First-principles data

We ran DFT (r2SCAN) on Ba₄CaMg₃ (space group Pmmm) (remark: metallic, and in good metals electrons carry most of the heat) and found that its electron thermal conductivity k_e at 300 K (WF law) is 9.1 W m⁻¹ K⁻¹, its bulk-to-shear modulus ratio is 1.76, its longitudinal sound velocity is 2.90 km s⁻¹, its shear wave velocity is 1.65 km s⁻¹, its v_m is 1.84 km s⁻¹, its Debye temperature T_D is 154 K and its amorphous limit of the lattice thermal conductivity is 0.27 W m⁻¹ K⁻¹. When Al₃CuGe₂Y₃ (space group P6̄2m) is calculated with DFT (r2SCAN) (remark: metallic, and in good metals electrons carry most of the heat), the electron thermal conductivity k_e at 300 K (WF law) is 19 W m⁻¹ K⁻¹, the bulk-to-shear modulus ratio is 1.58, the longitudinal sound velocity is 5.60 km s⁻¹, the shear wave velocity is 3.28 km s⁻¹, the v_m is 3.64 km s⁻¹, the Debye temperature T_D is 402 K and the amorphous limit of the lattice thermal conductivity is 0.93 W m⁻¹ K⁻¹. Measurements on As2LaNi2 (ThCr2Si2-type tetragonal, I4/mmm) find a Debye temperature of 256 K (ceramic, calorimetric, specific heat). When As₂LaNi₂ (space group P4/nmm) is calculated with DFT (r2SCAN) (remark: metallic, and in good metals electrons carry most of the heat), the electron thermal conductivity k_e at 300 K (WF law) is 15 W m⁻¹ K⁻¹, the bulk-to-shear modulus ratio is 2.13, the longitudinal sound velocity is 5.04 km s⁻¹, the shear wave velocity is 2.71 km s⁻¹, the v_m is 3.02 km s⁻¹, the Debye temperature T_D is 350 K and the amorphous limit of the lattice thermal conductivity is 0.88 W m⁻¹ K⁻¹. When L10 PdZn (space group P4/mmm) is calculated with DFT (r2SCAN) (remark: metallic, and in good metals electrons carry most of the heat), the electron thermal conductivity k_e at 300 K (WF law) is 190 W m⁻¹ K⁻¹, the bulk-to-shear modulus ratio is 2.66, the longitudinal sound velocity is 4.87 km s⁻¹, the shear wave velocity is 2.43 km s⁻¹, the v_m is 2.73 km s⁻¹, the Debye temperature T_D is 338 K and the amorphous limit of the lattice thermal conductivity is 0.94 W m⁻¹ K⁻¹. We ran DFT (r2SCAN) on P₁₂Ru₄Y (space group Im3̄) (remark: metallic, and in good metals electrons carry most of the heat) and found that its electron thermal conductivity k_e at 300 K (WF law) is 2.8 W m⁻¹ K⁻¹, its bulk-to-shear modulus ratio is 1.64, its longitudinal sound velocity is 7.59 km s⁻¹, its shear wave velocity is 4.40 km s⁻¹, its v_m is 4.88 km s⁻¹, its Debye temperature T_D is 585 K and its amorphous limit of the lattice thermal conductivity is 1.5 W m⁻¹ K⁻¹. When AlCaIr₂Nb (space group I4̄m2) is calculated with DFT (r2SCAN) (remark: metallic, and in good metals electrons carry most of the heat), the electron thermal conductivity k_e at 300 K (WF law) is 14 W m⁻¹ K⁻¹, the bulk-to-shear modulus ratio is 4.03, the longitudinal sound velocity is 4.54 km s⁻¹, the shear wave velocity is 1.96 km s⁻¹, the v_m is 2.21 km s⁻¹, the Debye temperature T_D is 246 K and the amorphous limit of the lattice thermal conductivity is 0.65 W m⁻¹ K⁻¹. When As₄CoPd (space group P2/m) is calculated with DFT (r2SCAN) (remark: metallic, and in good metals electrons carry most of the heat), the electron thermal conductivity k_e at 300 K (WF law) is 19 W m⁻¹ K⁻¹, the bulk-to-shear modulus ratio is 1.77, the longitudinal sound velocity is 5.49 km s⁻¹, the shear wave velocity is 3.12 km s⁻¹, the v_m is 3.47 km s⁻¹, the Debye temperature T_D is 401 K and the amorphous limit of the lattice thermal conductivity is 0.99 W m⁻¹ K⁻¹. We ran DFT (r2SCAN) on TiP-type HfAs (space group P63/mmc) (remark: metallic, and in good metals electrons carry most of the heat) and found that its electron thermal conductivity k_e at 300 K (WF law) is 20 W m⁻¹ K⁻¹, its bulk-to-shear modulus ratio is 1.87, its longitudinal sound velocity is 4.67 km s⁻¹, its shear wave velocity is 2.61 km s⁻¹, its v_m is 2.90 km s⁻¹, its Debye temperature T_D is 320 K and its amorphous limit of the lattice thermal conductivity is 0.75 W m⁻¹ K⁻¹. We ran DFT (r2SCAN) on ordered MoAs₀.₅P₀.₅ (space group Imm2) (remark: metallic, and in good metals electrons carry most of the heat) and found that its electron thermal conductivity k_e at 300 K (WF law) is 21 W m⁻¹ K⁻¹, its bulk-to-shear modulus ratio is 2.01, its longitudinal sound velocity is 6.61 km s⁻¹, its shear wave velocity is 3.62 km s⁻¹, its v_m is 4.03 km s⁻¹, its Debye temperature T_D is 483 K and its amorphous limit of the lattice thermal conductivity is 1.2 W m⁻¹ K⁻¹. We ran DFT (r2SCAN) on Mo₂Nb₃Ta₂ (space group R3̄m) (remark: metallic, and in good metals electrons carry most of the heat) and found that its electron thermal conductivity k_e at 300 K (WF law) is 46 W m⁻¹ K⁻¹, its bulk-to-shear modulus ratio is 4.26, its longitudinal sound velocity is 4.87 km s⁻¹, its shear wave velocity is 2.06 km s⁻¹, its v_m is 2.33 km s⁻¹, its Debye temperature T_D is 268 K and its amorphous limit of the lattice thermal conductivity is 0.75 W m⁻¹ K⁻¹. When AgHf₂Mo (space group P4/mmm) is calculated with DFT (r2SCAN) (remark: metallic, and in good metals electrons carry most of the heat), the electron thermal conductivity k_e at 300 K (WF law) is 34 W m⁻¹ K⁻¹, the bulk-to-shear modulus ratio is 2.87, the longitudinal sound velocity is 4.02 km s⁻¹, the shear wave velocity is 1.96 km s⁻¹, the v_m is 2.20 km s⁻¹, the Debye temperature T_D is 246 K and the amorphous limit of the lattice thermal conductivity is 0.62 W m⁻¹ K⁻¹. We ran DFT (r2SCAN) on Ga₂IrLaRu (space group I4̄m2) (remark: metallic, and in good metals electrons carry most of the heat) and found that its electron thermal conductivity k_e at 300 K (WF law) is 14 W m⁻¹ K⁻¹, its bulk-to-shear modulus ratio is 2.74, its longitudinal sound velocity is 4.25 km s⁻¹, its shear wave velocity is 2.10 km s⁻¹, its v_m is 2.36 km s⁻¹, its Debye temperature T_D is 264 K and its amorphous limit of the lattice thermal conductivity is 0.66 W m⁻¹ K⁻¹. When GeMoSi (space group P4/nmm) is calculated with DFT (r2SCAN) (remark: metallic, and in good metals electrons carry most of the heat), the electron thermal conductivity k_e at 300 K (WF law) is 37 W m⁻¹ K⁻¹, the bulk-to-shear modulus ratio is 1.31, the longitudinal sound velocity is 7.17 km s⁻¹, the shear wave velocity is 4.41 km s⁻¹, the v_m is 4.86 km s⁻¹, the Debye temperature T_D is 587 K and the amorphous limit of the lattice thermal conductivity is 1.5 W m⁻¹ K⁻¹. When Ti2VB2 (space group P4/mbm) is calculated with DFT (r2SCAN) (remark: metallic, and in good metals electrons carry most of the heat), the electron thermal conductivity k_e at 300 K (WF law) is 29 W m⁻¹ K⁻¹, the bulk-to-shear modulus ratio is 1.22, the longitudinal sound velocity is 9.08 km s⁻¹, the shear wave velocity is 5.69 km s⁻¹, the v_m is 6.26 km s⁻¹, the Debye temperature T_D is 832 K and the amorphous limit of the lattice thermal conductivity is 2.3 W m⁻¹ K⁻¹.